Calculated properties

When Ta₂CaSrO₄N₂ in No. 4 is calculated with HSE06 (remark: without LO-TO splitting), the highest optical phonon frequency at Γ is 993 cm-1.
When Ac4N2O3 in C2/m is calculated with PBEsol (remark: without LO-TO splitting), the highest optical phonon frequency at Γ is 537 cm-1.
We ran optB88-vdW on K3SbS4 in Cmc21 (remark: without LO-TO splitting) and found that its highest optical phonon frequency at Γ is 352 cm-1. In experiments on it, the highest zone-centre phonon is 390 cm⁻¹ (powder, Raman).
When AuNb₄ in No. 12 is calculated with PBEsol (remark: without LO-TO splitting), the highest optical phonon frequency at Γ is 217 cm-1.
When AlGaNAs in No. 160 is calculated with PBEsol (remark: without LO-TO splitting), the highest optical phonon frequency at Γ is 658 cm-1.
When Rb2PdF3Cl in Amm2 (+2.25% shear strain between [001] and [010]) is calculated with HSE06 (remark: without LO-TO splitting), the highest optical phonon frequency at Γ is 509 cm-1.
We ran MEAM (force field) on L12 Pt₃V (+3% uniaxial strain along [001]) (remark: without LO-TO splitting) and found that its highest optical phonon frequency at Γ is 293 cm-1.
When Pb₃SiGe₄ in No. 160 (on the lattice of Sn3SiGe4) is calculated with PBEsol (remark: without LO-TO splitting), the highest optical phonon frequency at Γ is 354 cm-1.
When InCaP in No. 156 is calculated with BLYP+D3 (remark: without LO-TO splitting), the highest optical phonon frequency at Γ is 229 cm-1.
We ran PBEsol on AcSBr in No. 129 (-2.4% uniaxial strain along [001]) (remark: without LO-TO splitting) and found that its highest optical phonon frequency at Γ is 252 cm-1.
When GaInMgSe₄ in No. 82 is calculated with r2SCAN+rVV10 (remark: without LO-TO splitting), the highest optical phonon frequency at Γ is 295 cm-1.
We ran MEAM (force field) on Al₃Pt₂ in No. 164 (+2.4% uniaxial strain along [0001]) (remark: without LO-TO splitting) and found that its highest optical phonon frequency at Γ is 407 cm-1.